r²SCAN run on Sr3Co2O6 (Immm, orthorhombic) finished: ρ = 5.35 g/cc, ΔE vs. competing phases = 30 meV per atom, energy of cohesion = 5.16 eV/atom
r²SCAN run on Li4O(O2) (R-3m, rhombohedral) finished: net spin moment = 0.00 μB per atom
r2SCAN, for the best-conducting or the mean polarisation run on Zr2Cu (I4/mmm) (remark: above a zero of ε1 at 0.90 eV that is too damped to count) finished: lowest plasmon excitation energy (polarization-averaged or polarized along the best-conducting direction) = 15.70 eV
PBEsol run on La2Se3 (P-3m1, trigonal) finished: lowest zone-centre optic mode frequency (negative when imaginary) = 67.78 cm^-1
r2SCAN+rVV10 run on B3 CaO finished: calculated Eg = 3.70 eV [experiment: CaO (NaCl type, Fm-3m): band gap = 7.0 eV (approximate value)]
QSGW run on NaPH2S4 (Fdd2) finished: lowest direct quasiparticle bandgap at the QSGW level = 5.36 eV
r²SCAN run on Cs2Pb2O5 (C2/m) finished: atomic volume = 21.9 A^3/atom
HSE (32% exact exchange) run on tin-doped Al48N48 subjected to +2% strain finished: excess energy over the unstrained binary constituents = 8 meV per cation
LDA run on ScMg4 (I4/m, tetragonal) finished: atomic volume = 21.7 A^3/atom
PBEsol run on GaP (2H polytype, 20 µm layer, dopant conc. 4E+15 cm⁻³) finished: formation energy with respect to the binary compounds = 5.8 meV per atom
PBE run on Zr2MoN (P63/mmc) finished: calculated Eg = 0.00 eV
r2SCAN+rVV10 run on Li2MgZnN2 (R3m, rhombohedral) finished: ρ = 3.71 g/cc, ΔE vs. competing phases = -2 meV per atom, energy of cohesion = 3.34 eV/atom
r2SCAN+rVV10 run on UV2O8 (C2/m, monoclinic) finished: low-frequency dielectric constant = 46.2
PET-OMAD-S (machine-learned potential) run on hexagonal NiSb (remark: without LO-TO splitting) finished: ω_max(Γ) = 257 cm^-1
HSE06@PBE run on BaAl2HfO6 (R32, rhombohedral) finished: calculated Eg = 4.94 eV
AM05 run on rocksalt YAs (Fm-3m, cubic) finished: density of states within about 0.2 eV of the Fermi energy = 0.117 states/eV per atom, orientationally averaged unscreened plasma frequency = 2.562 eV, directionally averaged resistivity–mean free path product = 54.96 10⁻¹⁶ Ω m²
PBEsol run on ScInN2 (R-3m, rhombohedral) (remark: without LO-TO splitting) finished: ω_max(Γ) = 582 cm^-1
r2SCAN+U fit to orders run on Mn2O3 (R-3, rhombohedral), transition: Néel finished: Curie–Weiss temperature ΘCW from exchange parameters fitted to magnetic orderings = -64 K, spin-wave bandwidth (total-energy mapping method) = 40 meV, magnon speed from a fit to the energies of magnetic configurations = 6.3 km s⁻¹ [experiment: Mn2O3 (phase not stated): Curie-Weiss temperature = -188 K]
LDA run on Cs3NaCl4 (Pm-3m, cubic) finished: conduction-band effective mass = 0.45 mₑ
PBE run on schreibersite (Fe3P) finished: ρ = 7.37 g/cc, ΔE vs. competing phases = -3 meV per atom, energy of cohesion = 4.92 eV/atom, density of states at the Fermi level = 0.80 per eV per atom [experiment: density = 7.11 g/cm³ (Fe3P type)]
PBE run on Sr2ScRuO6 (P21/c, monoclinic) finished: ρ = 5.36 g/cc, ΔE vs. competing phases = -47 meV per atom, energy of cohesion = 5.77 eV/atom
PBEsol run on TaNbN2 (Imm2, orthorhombic) (remark: doubtful) finished: low-frequency dielectric constant = 24.6
PBEsol run on CaBC (P-6m2, hexagonal), wavelength: 633, thickness: 10 finished: CIE 1976 a,b chroma = 6, planar-surface αs = 53 %, light transmittance τv of a layer of thickness 10 nm under daylight illumination = 65 %, hyperbolic bandwidth = 0.00 eV, absolute reflectance anisotropy between polarizations at 633 nm = 14 points
r2SCAN+rVV10 run on RbBaP (F-43m, cubic) finished: atomic volume = 38.6 A^3/atom
r2SCAN+rVV10 run on TlI (P63/mmc, hexagonal) finished: atomic volume = 42.3 A^3/atom [experiment: TlI (Pm-3m): volume = 36.99 Å³/atom (diffraction)]
HSE06 run on LiSmSe2 (P3m1, trigonal) (remark: 4f levels left out) finished: calculated Eg = 2.83 eV
vdW-DF3-opt2 run on NaSnP (P63mc, hexagonal) finished: atomic volume = 25.4 A^3/atom
PBEsol with the coupling to phonons run on Zr2Os (I4/mcm, tetragonal) finished: linear specific heat coefficient = 8.75 mJ/(mol K²)
PBEsol+DMFT at 600 K, paramagnetic run on LiMnRuBr6 (P2/m), double counting: following, kelvin: 600 finished: largest long-time local moment (z component, paramagnetic DMFT) = 4.8 Bohr magnetons, largest single-axis instantaneous local moment from dynamical mean-field theory = 4.85 Bohr magnetons
PBE run on NbRh3 (Pm-3m) finished: atomic volume = 14.8 A^3/atom [experiment: volume = 14.34 Å³/atom (diffraction)]
HSE06 run on Cs2B4O7 (P-1, triclinic) finished: calculated Eg = 6.02 eV
r²SCAN run on hexagonal TiB2 finished: ρλ along the c-axis = 26.50 10⁻¹⁶ Ω m²